Simulation summary

Crystal, Space group, System, measured, Method, Remark, Result
LiCu2AsS4, No. 121, -, -, HSE06, -, calculated band gap 1.70 eV
V2CoNiSi2, No. 115, "(001) biaxial strain, ε = -0.5%", -, optB88-vdW, doubtful, net moment 0.10 μB/atom
KBC3F5, No. 14, -, "volume = 12.63 Å³/atom (173 K, diffraction)", r2SCAN, -, volume 12.6 Å³/atom
LuO2, No. 12, -, -, HSE06+BSE, doubtful, binding energy of the lowest direct exciton 1.583 eV; energy of the lowest bright exciton 4.375 eV; refractive index at 589 nm with excitons 2.023
RbCdTlCl6, No. 149, -, -, PBEsol, -, energy of formation -1.19 eV/atom
GaB2P3, P3m1, -, -, r2SCAN, -, volume 14.3 Å³/atom
Co2PtNi8, No. 12, -, -, HSE06, doubtful: it includes the strain energy of another functional's geometry, energy of formation -0.10 eV/atom
Mn5(AsO4)3Cl, No. 176, -, -, r²SCAN+U, -, electron density of states mass 0.39 m_e; effective density of conduction states at 300 K 6e+18 per cm³; distance to the next conduction band of its spin 1.76 eV; hole mass 1.3 m_e; hole density of states mass 5.6 m_e; effective density of valence states at 300 K 3.3e+20 per cm³
Y3HfGa12, No. 123, -, -, r2SCAN, -, plasma frequency 5.59 eV; rms Fermi velocity 8.22 ×10⁵ m/s; resistivity times mean free path 14.3 ×10⁻¹⁶ Ω m²; lowest plasma frequency 5.18 eV; highest plasma frequency 5.78 eV; resistivity times mean free path along best axis 13.3 ×10⁻¹⁶ Ω m²
Ba3Ta4O12, Im-3m, "neutral Ta vacancy, Ta-rich", -, r2SCAN, -, unrelaxed formation energy 8.56 eV; change of net moment 0.0 μB
La3CuSnSe7, No. 173, -, -, r²SCAN with spin–orbit coupling, -, "undoped conductivity over relaxation time (a, 900 K) 0.00049 ×10¹⁸ per Ω m s; undoped conductivity over relaxation time (c, 900 K) 0.00085 ×10¹⁸ per Ω m s"
Ti5Mn4Ir, P4/mmm, -, -, r2SCAN, -, density 7.86 g/cm³